First-principles data

Sc5Ni4Cu (P4/mmm)
functional: r2SCAN
formation energy per atom: -0.43 eV atom⁻¹

Ag2CuTaS4 (Pmn21)
functional: HSE06
calculated band gap Eg: 2.17 eV

C16H19NO (P-1)
functional: r²SCAN+rVV10
Vzz at the O nucleus: -14.9 ×10²¹ V/m²
O quadrupolar asymmetry parameter ηQ: 0.31
magnitude of the O quadrupole coupling constant: 9.25 MHz
highest zero-field quadrupole resonance frequency of the O nuclei: 2.72 MHz
Vzz at the N nucleus: -7.41 ×10²¹ V/m²
N quadrupolar asymmetry parameter ηQ: 0.32

scandium oxide chloride (Pmmn), Mg atom occupying a Sc lattice site (Mg_{Sc}), optimal growth conditions for forming the defect
functional: r²SCAN+rVV10 with HSE06 band edges
remark: further charges may be stable
formation energy E_f of the defect with charge +3 for a Fermi level at the top of the valence band: 2.46 eV
formation energy E_f of the defect with charge +1 for a Fermi level at the top of the valence band: 2.46 eV
formation energy E_f of the defect with charge 0 for a Fermi level at the top of the valence band: 1.99 eV
formation energy E_f of the defect with charge -1 for a Fermi level at the top of the valence band: 3.27 eV

Sr2Sc2InGa (Imma)
functional: HSE06
calculated band gap Eg: 0.15 eV

Sb2TeS2 (Pnma), (101) surface
functional: r²SCAN+D4
remark: perhaps lowered by a distortion
E_surf: 0.16 J m-2

CsBrF4 (C2/c)
functional: r²SCAN shifted to the HSE06 gap
long-wavelength refractive index: 1.60
high-frequency dielectric constant ε∞: 2.55
n(589 nm): 1.62
optical birefringence (λ → ∞): 0.153
optical anisotropy Δn (589 nm): 0.164
Abbe no.: 37

Sr2TiSnO6 (C2/m), holes
functional: r²SCAN+SOC
largest ratio of power factor to scattering time at 300 K: 25 ×10¹⁰ W/(m K² s)
largest ratio of power factor to scattering time at 600 K: 51 ×10¹⁰ W/(m K² s)
largest ratio of power factor to scattering time at 900 K: 63 ×10¹⁰ W/(m K² s)

CuTa2Sb3 (P-4m2), fixed CuZr2Sb3 cell
functional: r2SCAN
softest optical mode frequency at q = 0 (negative if unstable): 72.48 cm-1

F-43m gallium arsenide (110) grown on Cmm2 V2MoO8 (010)
functional: r²SCAN+rVV10
shortest interfacial contact distance: 1.82 Å

ScHf3Ni12 (P4/mmm)
functional: r2SCAN
plasma frequency: 3.01 eV
√⟨v_F²⟩: 4.17 ×10⁵ m/s
ρ·λ: 32.8 ×10⁻¹⁶ Ω m²
minimum unscreened plasma frequency: 2.78 eV
plasma frequency along the direction where it is highest: 3.13 eV
ρ × λ (best axis): 30.6 ×10⁻¹⁶ Ω m²

Ga5PAs2Sb2 (Cm), (010) surface, 4.1 Å film
functional: HISS
surface electron affinity χ: 3.55 eV

lanthanum lutetium oxide (R-3), neutral Kr in an interstitial position (Kr_{i}), periodic cell with 30 atoms
functional: HSE06
calculated maximum gap around the Fermi energy: 5.164 eV
calculated energy of the lowest unoccupied state relative to the highest occupied state: 5.164 eV
lab value: LaLuO3 (Pnma): optical gap 5.6 eV (at an unstated temperature, on a single crystal)

ZrCo6Ge6 (Immm)
functional: r2SCAN
interband ε2 at 0.5 eV: 45
interband ε2 at 0.75 eV: 30
interband ε2 at 1 eV: 28
interband ε2 at 1.25 eV: 29
interband ε2 at 1.5 eV: 22
interband ε2 at 2 eV: 15

mercuric molybdate (C2/c), holes
functional: HSE06+SOC
thermopower at 300 K for a doping level of 1e+18 cm⁻³: 611 μV/K
thermopower at 300 K for a doping level of 1e+19 cm⁻³: 414 μV/K
thermopower at 300 K for a doping level of 1e+20 cm⁻³: 226 μV/K
thermopower at 300 K for a doping level of 1e+21 cm⁻³: 82 μV/K

Rb3LiTh2S6 (C2/m)
functional: r²SCAN+rVV10 shifted to the HSE06 gap
n(589 nm, E ⊥ ab): 2.14
refractive index for 589 nm light polarised parallel to the b-axis: 2.24
a-axis refractive index at 589 nm: 2.25

Sr2Pt2Cd (Immm)
functional: LDA
remark: doubtful: it includes the strain energy of another functional's geometry
formation energy per atom: -0.70 eV atom⁻¹

Ca2TiMoO6 (P-1)
functional: r²SCAN+U
rms displacement of Ca along the a axis at 298 K: 0.081 Å
square root of the b-axis mean-square displacement of Ca at 298 K: 0.079 Å
rms thermal displacement of Ca atoms parallel to c at 298 K: 0.086 Å
rms displacement of Ti along the a axis at 298 K: 0.063 Å
square root of the b-axis mean-square displacement of Ti at 298 K: 0.061 Å
rms thermal displacement of Ti atoms parallel to c at 298 K: 0.072 Å

zinc-blende SiGe (F-43m), C on Si's site next to interstitial F, an ordered alloy
functional: HSE06
remark: C_Si–F_i(+1) can rearrange into a lower defect; shallow levels aren't counted
most positive stable charge state: 1 e

strontium gallate (P21/c), Li atom occupying a Sr lattice site (Li_{Sr}), Wyckoff position 4e at (0.22, 0.61, 0.23)
functional: DD-RSH-CAM
(0/1−) acceptor level above the valence band: 2.56 eV
(0/1−) acceptor level below the conduction band: 4.06 eV

C16H6CuN8 (P-1)
functional: r²SCAN+rVV10
αs (opaque sample): 88 %
luminous transmittance of a 10 nm thick film: 88 %
spectral width of the hyperbolic regime: 0.21 eV
average interband contribution to Im(ε) in the 800–2500 nm range: 2.2

BaSi2S5 (Fd-3m)
functional: r²SCAN+rVV10
shortest Si–S bond length: 2.06 Å
shortest Ba–S bond length: 3.21 Å

wurtzite zinc telluride (P63mc), (10-10)-plane biaxial strain: -1.6%
functional: HSE06
mean atomic volume: 28.4 Å³ per atom
lab value: unstrained ZnTe (P63mc): volume 27.59 Å³/atom (diffraction)

Rh7Ag (Fm-3m)
functional: PBEsol
mean atomic volume: 13.9 Å³ per atom

aluminium arsenide
functional: DD-r²SCANH with spin-orbit coupling
smallest vertical gap relative to the band gap Eg, both from DD-r2SCANH: 0.87 eV

UNi2Si2 (I4/mmm), (102) surface
functional: r2SCAN
WF: 3.69 eV

K3CmO3 (Imma)
functional: r²SCAN shifted to the HSE06 gap
long-wavelength refractive index: 1.80
high-frequency dielectric constant ε∞: 3.24
n(589 nm): 1.91
optical birefringence (λ → ∞): 0.083
optical anisotropy Δn (589 nm): 0.073
photon energy at which the direct absorption coefficient reaches 1 μm⁻¹: 2.11 eV

BaMo2O2(P2O7)2 (P21/c), (001) surface, terminated by O (out of MoO2), with a half-occupied layer of O, a half-occupied layer of O2P2, a half-occupied layer of O, MoO (out of MoO2) and OP beneath, from the bulk band edges
functional: r²SCAN+U
surface ionization energy: 7.92 eV

LaRh2Al9 (I41/amd)
functional: r2SCAN
unscreened Drude plasma energy: 2.46 eV
minimum Drude plasma frequency over polarization directions: 1.88 eV
lowest volume plasmon energy Ep: 15.96 eV
plasmonic FOM (−Re ε/Im ε) at 633 nm: 0.02
αs (opaque sample): 37 %
luminous transmittance of a 10 nm thick film: 17 %

AgInTe2 (I-42d), -2.4% biaxial strain in the (100) plane, other dimensions held
functional: HSE06
calculated Eg (direct): 1.082 eV
E_strain: 11.30 meV atom⁻¹
average in-plane stress (tensile positive): -2.329 GPa
lab value: unstrained AgInTe2 (I-42d): smallest direct gap 1.12 eV (300 K, absorption)

Pb3GeO8 (P2), -1.5% biaxial strain in the (001) plane
functional: r2SCAN
mean atomic volume: 12.4 Å³ per atom

C15b Laves phase CaMgNi4
functional: PBEsol+DMFT at 600 K with a fixed double counting, paramagnetic
PM-state E_gap (DMFT): 0.0 eV
DFT+DMFT mass enhancement factor: 1.56
DMFT Sommerfeld coefficient per mole of formula units: 27.4 mJ/(mol K²)
maximum DMFT instantaneous local moment √⟨m_z²⟩: 0.96 μ_B
largest long-lived local moment of the paramagnet along a single axis from dynamical mean-field theory: 0.13 μ_B